When SrPdF4 (space group P42/mmc) is calculated with HSE06, the calculated minimum vertical gap between the valence and conduction bands is 2.53 eV.
We ran RPBE on the SnMgAs₂(112̄0) surface (space group R3m, No. 160) (6.5 Å slab) and found that its surface ionization potential is 4.80 eV.
We ran PW91 on AlLaSi (space group P6̄m2, No. 187) and found that its calculated energy band gap is 0.00 eV.
We ran r2SCAN+rVV10 on PbCd2F6 (space group P-31m) and found that its net magnetic moment μ is 0.00 μB per atom.
We ran HSE06@PBE on Cs2Cd3N2S (space group P6/mmm) and found that its calculated smallest direct gap is 0.884 eV.
We ran GLLB-SC on CsO (space group P63/mmc) and found that its effective mass of electrons is 1.59 mₑ.
When NaOH (space group Pbcm) is calculated with r2SCAN, the atomic volume is 9.5 Å3/atom. When NaOH (P21/m) is measured, the volume is 10.98 Å³/atom (diffraction).
We ran r2SCAN on YScB4 (space group Pmmm) and found that its atomic volume is 11.1 Å3/atom.